Crystal; Symmetry; Case; experiment; Theory; Calculated bandgap energy [eV]
AgAlS₂ (101̄0) surface; R3̄m; slab thickness = 10.1 Å; bulk AgAlS2 (I-42d): band gap 3.13 eV (single crystal, room-temperature gap); PBEsol; 0.00
Mo₃S₃Br; R3̄; -; band gap 0 eV (PbMo6S8 type, a metal, no gap); HSE06; 0.00
C₁₅H₉F₅N₂O; P1̄; -; -; HSE06; 2.86
AcAl(PO₄)₂; C2/m; -; -; HSE06; 6.92
BaIrOsO₆; Imma; -; -; HSE06; 0.28
C₁₆H₁₀ZnN₄S₄; C2; -; -; DD-r2SCANH; 4.77
MgGaAlSeSTe2; P1; +1% biaxial strain in the (010) plane; -; HSE06; 2.61
AuPbSb; F4̄3m; keeping the AuSnSb lattice; -; HSE06; 0.00
ZnP₄O₁₁; P2₁/c; -; -; r²SCAN; 5.78
SnGe2S6; Fdd2; -; -; r2SCAN+rVV10; 2.67
Rh₂NiZn₃; P3̄m1; -; -; HSE06; 0.00
Tl₃Mn₂CrF₉; C2/m; -; -; HSE06; 2.53
YLuCl₂Br₄; C2; +1.5% equibiaxial strain in (001), other strain components zero; -; r2SCANh; 5.45
MgCd₂HgSeTe₃; Cm; -; -; M11; 5.49
Rh2Al3In3; Pmc21; at 2 GPa; -; v2-sregTM; 0.00
In0.111Al0.889Sb; F-43m; random alloy; -; HSE06; 1.74
La₂Cd₄Zn₂GaSn; C222; -; -; HSE03; 0.00
Pb₃ZnS₂Se₂; R3m; keeping the Pb₃CdS₂Se₂ lattice; -; HISS; 1.36
AlNbO₄; I4̄m2; -; -; HSE06; 3.07
C₁₅H₁₂N₂O₂S; P2₁; -; -; HSE06; 3.70
Sr₂ZrTiO₆; C2/m; (001) biaxial strain, ε = +1.6%; -; r2SCAN+D3(BJ)-ATM; 3.00
SrGeSe₂; P2₁/c; -; -; HSE06; 2.11
Tl₂Hg₃S₄; C2/c; structure relaxed with r2SCAN+rVV10; optical gap 2.05 eV (at an unstated temperature); LC-ωPBE; 6.63
cubic ThO₂; -; at the r²SCAN equilibrium geometry; band gap 5.4 eV (fluorite (cubic), single crystal, spectroscopic ellipsometry); DD-RSH-CAM with spin-orbit coupling; 7.26